- Sr17Cu18ZnP18 in C2, monoclinic: DFT-HSE06 calculated Eg 0.41 eV
- rock-salt TiN in Fm-3m: LAK calculated Eg 0.00 eV [experiment: band gap = 0 eV (rock-salt (B1), a metal, no gap)]
- wurtzite MgSe: DFT-HSE06 calculated Eg 3.65 eV [experiment: MgSe (zinc blende, F-43m): band gap = 4.05 eV (300 K)]
- Ag3Sc3HfSe8 in R-3m: DFT-HSE06 calculated Eg 1.72 eV
- Sr2ZnSbO6 in I4/m: DFT-HSE06 calculated Eg 0.20 eV
- La3Al4Si4 in Immm, orthorhombic: DFT-r2SCAN calculated Eg 0.00 eV
- FeB4 in Immm: DFT-PBEsol calculated Eg 0.00 eV [experiment: FeB4 (phase not stated): band gap = 0 eV (a metal, no gap)]
- NbRuSi in P-62m, hexagonal: N12-SX calculated Eg 0.00 eV [experiment: NbRuSi (TiFeSi type, oI36, Ima2): band gap = 0 eV (a metal, no gap)]
- C4H14Cl2N2O6Zn in C2/c: r2SCAN+rVV10 calculated Eg 5.07 eV
- Ga4Se3S in P63mc, hexagonal: DFT-HSE06 calculated Eg 1.98 eV
- Nb4V2Mo3 in P-3m1, trigonal: r2SCAN+D3(BJ)-ATM+SOC calculated Eg 0.00 eV
- zinc-blende GaN in F-43m: rMS-RPBEl calculated Eg 1.72 eV [experiment: band gap = 3.27 eV (zincblende, direct)]
- CaTi2SnO6 in Pmn21, orthorhombic: r2SCAN+rVV10 calculated Eg 1.14 eV
- GaPO3ClF in P3: DFT-HSE06 calculated Eg 6.45 eV
- LaPS3 in Pna21: DFT-HSE06 calculated Eg 1.73 eV
- Ba2PrUO6 in I4/m: DFT-HSE06 (remark: 4f levels left out) calculated Eg 3.89 eV
- Si: evGW0 calculated Eg 1.37 eV [experiment: band gap = 1.12 eV (diamond cubic, 300 K, absorptance spectroscopy with Tauc analysis)]
- NbMo4WCN5 in Pm: DFT-HSE06 calculated Eg 0.00 eV
- RuMoS4Cl in P4/nmm, tetragonal: PBEsol+DMFT calculated Eg 0.00 eV
- Ti4Mo3 in C2/m, monoclinic: DFT-r2SCAN calculated Eg 0.00 eV
- Ba2SeH2 in P-3m1, trigonal, at a pressure of 8 GPa: DD-r2SCANH calculated Eg 3.47 eV
- BaZrPbO5 in C2/c, monoclinic: N12-SX calculated Eg 2.72 eV
- SrIBr in Pnma, orthorhombic: DFT-HSE06 calculated Eg 4.62 eV [experiment: optical gap = 5.7 eV (78 K)]
- Mg2InSbO6 in R3, rhombohedral: DFT-r2SCAN calculated Eg 3.08 eV